Q: What does PBEsol give for Sn3CuNi2 in R-3c?
A: The elastic constant C33 is 180.9 GPa, the elastic constant C44 is 78.80 GPa, the Poisson's ratio (Hill average) is 0.318, the longitudinal speed of sound in a polycrystal is 4.598 km/s, the transverse speed of sound in a polycrystal is 2.374 km/s and the elastic Debye temperature is 306.7 K.

Q: What does LDA give for Na2ZnSnS4 in I-42m?
A: The elastic constant C33 is 76.17 GPa, the elastic constant C44 is 1.81 GPa, the highest zone-centre vibration of the computed cell is 346.1 cm⁻¹ and the Poisson's ratio (Hill average) is 0.422.

Task: estimate the BLYP result for cubic CdF2.
Answer: elastic constant C33 158 GPa, elastic constant C44 14.6 GPa and elastic constant C66 14.6 GPa
Experimentally, it has a C44 of 22 GPa (fluorite, single crystal, 295 K).

Task: estimate the PBEsol result for Al3CuSc2 in No. 156 (at the lattice parameters of Sc2CuGa3).
Answer: elastic constant C33 117.8 GPa, elastic constant C44 86.71 GPa, Poisson's ratio (Hill average) 0.239, longitudinal speed of sound in a polycrystal 7.052 km/s, transverse speed of sound in a polycrystal 4.129 km/s and elastic Debye temperature 532.5 K

Q: What does AM05 give for dolomite CaMgC2O6?
A: The elastic constant C33 is 106 GPa, the elastic constant C44 is 38.4 GPa and the elastic constant C66 is 64.0 GPa.
In the lab, it shows a C33 of 113 GPa (dolomite, 298 K) and a C44 of 39.8 GPa (ultrasonic).

Q: What does PBE+U give for marcasite-type FeSe2?
A: The elastic constant C33 is 73.6 GPa, the elastic constant C44 is 20.7 GPa and the elastic constant C66 is 43.2 GPa.

Q: What does rev-vdW-DF2 give for andradite garnet Fe2Ca3Si3O12?
A: The elastic constant C33 is 260 GPa, the elastic constant C44 is 75.1 GPa and the elastic constant C66 is 75.1 GPa.
Experimentally, it has a C44 of 85 GPa (andradite, garnet, single crystal, 298 K, 96 mol% andradite).

Task: estimate the MS2 result for B2 RuAl in Pm-3m.
Answer: elastic constant C33 346 GPa, elastic constant C44 135 GPa and elastic constant C66 135 GPa

Task: estimate the r2SCAN0 result for dimorphite (As4S3) in No. 62.
Answer: elastic constant C33 7.6 GPa, elastic constant C44 4.1 GPa and elastic constant C66 3.5 GPa

Task: estimate the PBEsol result for VMo3Ta2C3 in No. 156.
Answer: elastic constant C33 485.4 GPa, elastic constant C44 128.4 GPa, Poisson's ratio (Hill average) 0.268, longitudinal speed of sound in a polycrystal 6.542 km/s, transverse speed of sound in a polycrystal 3.683 km/s and elastic Debye temperature 526.4 K

Q: What does PBEsol give for Ga3InZn2O8 in No. 166?
A: The elastic constant C33 is 319.5 GPa, the elastic constant C44 is 66.48 GPa, the Poisson's ratio (Hill average) is 0.310, the longitudinal speed of sound in a polycrystal is 6.574 km/s, the transverse speed of sound in a polycrystal is 3.448 km/s and the elastic Debye temperature is 517.3 K.

Q: What does PBEsol give for BeSe in P42/mnm?
A: The elastic constant C33 is 157.3 GPa, the elastic constant C44 is 43.36 GPa, the Poisson's ratio (Hill average) is 0.291, the longitudinal speed of sound in a polycrystal is 5.390 km/s, the transverse speed of sound in a polycrystal is 2.927 km/s and the elastic Debye temperature is 372.7 K.

Q: What does HSE06 give for Sr2RuGa in R3m?
A: The elastic constant C33 is 26.43 GPa, the elastic constant C44 is 3.43 GPa and the Poisson's ratio (Hill average) is 0.341.

Task: estimate the PBEsol result for Ti4CrMoPt2 in P4/mmm.
Answer: elastic constant C33 335.1 GPa, elastic constant C44 56.56 GPa, Poisson's ratio (Hill average) 0.348, longitudinal speed of sound in a polycrystal 5.317 km/s, transverse speed of sound in a polycrystal 2.565 km/s and elastic Debye temperature 349.9 K

Q: What does vdW-DF-cx give for EuB6 in No. 221?
A: The elastic constant C33 is 442 GPa, the elastic constant C44 is 61.7 GPa and the elastic constant C66 is 61.7 GPa.
When it is measured, the C44 is 60 GPa (single crystal, 200 K, ultrasonic).

Task: estimate the PBE result for beta-GaLiO2.
Answer: elastic constant C33 151 GPa, elastic constant C44 48.8 GPa and elastic constant C66 50.8 GPa